PET-OMat-S (machine-learned potential) run on Zr2P2TeSe (Imm2) (remark: without LO-TO splitting) finished: highest phonon wavenumber at q = 0 (without LO–TO splitting) = 296 1/cm
HSE06 run on CrTaNb (Imma, no. 74) (remark: without LO-TO splitting) finished: highest phonon wavenumber at q = 0 (without LO–TO splitting) = 342 1/cm
r²SCAN+rVV10 run on Ba3Sb2S7 (C2/c, no. 15) (remark: without LO-TO splitting) finished: highest phonon wavenumber at q = 0 (without LO–TO splitting) = 492 1/cm
PBEsol run on CdZn3Se4 (Pmm2) (remark: without LO-TO splitting) finished: highest phonon wavenumber at q = 0 (without LO–TO splitting) = 223 1/cm
r2SCAN run on ZnAu3 (P4/mmm, no. 123) (remark: without LO-TO splitting) finished: highest phonon wavenumber at q = 0 (without LO–TO splitting) = 168 1/cm
r2SCAN run on BiInO4 (Cmmm, no. 65), (001)-plane biaxial strain: +1.5%, cell clamped out of plane (remark: without LO-TO splitting) finished: highest phonon wavenumber at q = 0 (without LO–TO splitting) = 645 1/cm
r2SCAN run on BaTe2O6 (Cmcm, no. 63) (remark: without LO-TO splitting) finished: highest phonon wavenumber at q = 0 (without LO–TO splitting) = 800 1/cm
PBEsol run on Ga5PAsSb3 (Imm2, no. 44) (remark: without LO-TO splitting) finished: highest phonon wavenumber at q = 0 (without LO–TO splitting) = 318 1/cm
MACE-MPA-0 (machine-learned potential) run on iridium diboride (Pmmn, no. 59) (remark: doubtful: it relaxed to a cell whose proportions differ from the given one's by over 8%; without LO-TO splitting) finished: highest phonon wavenumber at q = 0 (without LO–TO splitting) = 805 1/cm
PET-OMat-S (machine-learned potential) run on Cu5Pt3 (I-4m2, no. 119) (remark: without LO-TO splitting) finished: highest phonon wavenumber at q = 0 (without LO–TO splitting) = 223 1/cm
rigid-ion Morse (force field) run on ZnBa2O3 (P-3m1, no. 164) (remark: doubtful: it relaxed to a cell whose proportions differ from the given one's by over 8%; without LO-TO splitting) finished: highest phonon wavenumber at q = 0 (without LO–TO splitting) = 521 1/cm
r2SCAN run on SrCsH2F (P4/mmm, no. 123), pressure: 1.5 GPa (remark: without LO-TO splitting) finished: highest phonon wavenumber at q = 0 (without LO–TO splitting) = 1153 1/cm
PET-OMat-S (machine-learned potential) run on NiTiAs (P6_3/mmc, no. 194) (remark: without LO-TO splitting) finished: highest phonon wavenumber at q = 0 (without LO–TO splitting) = 274 1/cm
PET-OMat-S (machine-learned potential) run on B3 beryllium monosulfide (remark: without LO-TO splitting) finished: highest phonon wavenumber at q = 0 (without LO–TO splitting) = 557 1/cm
BEEF-vdW run on ZnTe (P6422), -2.4% biaxial strain in the (11-20) plane (remark: without LO-TO splitting) finished: highest phonon wavenumber at q = 0 (without LO–TO splitting) = 188 1/cm; vs experimental value: unstrained ZnTe (zinc blende, F-43m): highest zone-centre phonon 177 cm⁻¹ (single crystal, 300 K, off-resonance Raman)
r²SCAN+rVV10 run on TlAgThSe3 (Cmcm) (remark: without LO-TO splitting) finished: highest phonon wavenumber at q = 0 (without LO–TO splitting) = 191 1/cm